First-principles data

When SrLaMgTaO6 (Pc) is calculated with DFT (r2SCAN), the Ta-site Vzz is -2.76 ×10²¹ V/m², the (Vxx − Vyy)/Vzz at the Ta site is 0.90, the Ta quadrupolar coupling magnitude is 211 MHz and the highest Ta NQR frequency is 41.3 MHz.

When La3Hg2 (I4/mmm) is calculated with DFT (r2SCAN), the volume magnetization μ0M is 0.12 T and the P(EF) is 9 %.

When Cs5OBrCl2 (Immm) is calculated with r²SCAN+rVV10, the Cs 5p orbital occupancy per atom is 6.0, the centre of gravity of the occupied Cs 5p states with respect to the top of the valence band is -9.73 eV, the O 2p orbital occupancy per atom is 5.5, the centre of gravity of the occupied O 2p states with respect to the top of the valence band is -0.97 eV, the Br 4p orbital occupancy per atom is 5.8 and the centre of gravity of the occupied Br 4p states with respect to the top of the valence band is -4.05 eV.

When Na3Ga(SO4)3 (R-3) is calculated with hybrid DFT (HSE06), the computed Eg^dir is 7.03 eV and the computed fundamental gap including spin–orbit effects is 6.96 eV.

We ran a learned potential on a-La-Si-Ti-O-N (cation ratio La:Si:Ti = 51:41:8, N/(N+O) = 0.27) and found that its dens. is 4.881 g/cm3, its atom density is 67.820 atoms/nm³ and its mean cation co-ordination number is 5.668.

When YMo2Si2C (P4/mmm) is calculated with DFT-PBEsol, the density of states within about 0.2 eV of the Fermi energy is 0.518 states/eV per atom, the VRH shear modulus G is 85.46 GPa, the Young's modulus (Voigt–Reuss–Hill average) is 222.8 GPa, the second-order elastic constant C11 is 425.9 GPa, the second-order elastic constant C12 is 82.40 GPa and the second-order elastic constant C13 is 99.45 GPa.

When Y3Zn9Al2 (Immm) is calculated with DFT (r2SCAN), the (ρλ)_max (worst transport axis) is 23.3 ×10⁻¹⁶ Ω m².

We ran DFT (r2SCAN) on tungsten diarsenide (C2/m) and found that its elastic stiffness C44 is 99.3 GPa, its elastic stiffness C55 is 94.3 GPa, its elastic stiffness C66 is 94.8 GPa, its elastic stiffness C15 is -14.7 GPa, its elastic stiffness C25 is 0.7 GPa and its elastic stiffness C35 is 16.3 GPa.

We ran DFT (r2SCAN) on Cu2AgAu9 (P4/mmm) and found that its DOS at the Fermi level (SOC included) is 0.28 per eV per atom.

When Ti11Co2NiC11 (P4/mmm) is calculated with DFT (r2SCAN), the incompressibility is 242 GPa.

We ran DFT-PBEsol on BeZn2STe2 (10-10) (P63mc) (6.9-Å-thick slab) and found that its surface ionization energy is 5.06 eV.

We ran r²SCAN+U on V5O9 (P1) and found that its elastic stiffness C24 is -0.4 GPa, its elastic stiffness C25 is 4.5 GPa, its elastic stiffness C26 is 11.2 GPa, its elastic stiffness C34 is -17.3 GPa, its elastic stiffness C35 is 7.2 GPa and its elastic stiffness C36 is -12.5 GPa.

When magnesium silicide (Fm-3m) is calculated with hybrid DFT (HSE06), the computed electronic band gap is 0.56 eV. Measurements on it find a band gap of 0.77 eV (extrapolated to 0 K).

We ran DFT (r2SCAN) on TiNb5C4 (C2/m) and found that its unscreened plasma frequency is 3.1 eV, its square root of the mean-square Fermi velocity is 0.36 ×10⁶ m/s, its sum of the spin-up and spin-down DOS at the Fermi energy is 0.37 per eV per atom, its λe-ph is 0.35, its transport EPC parameter is 0.37 and its energy below which phonons contribute 50% of the transport coupling constant λtr is 24 meV.

When ScAuSn (P63mc) is calculated with DFT (r2SCAN), the bare Drude plasma energy is 1.51 eV, the smallest principal value of unscreened ħω_p is 1.06 eV, the energy of the lowest plasmon mode is 13.05 eV, the percentage of solar radiation absorbed by an opaque slab is 49 %, the light transmittance τv of a 10 nm layer is 16 % and the width of the hyperbolic frequency range is 0.00 eV.

When Y2Rh3Pt3B4 (P6/mmm) is calculated with DFT (r2SCAN), the crystallographic density Dx is 11.35 g/cm3, the energy relative to competing phases is 139 meV/atom, the E_coh is 6.23 eV atom⁻¹ and the total DOS at the Fermi energy is 0.26 per eV per atom.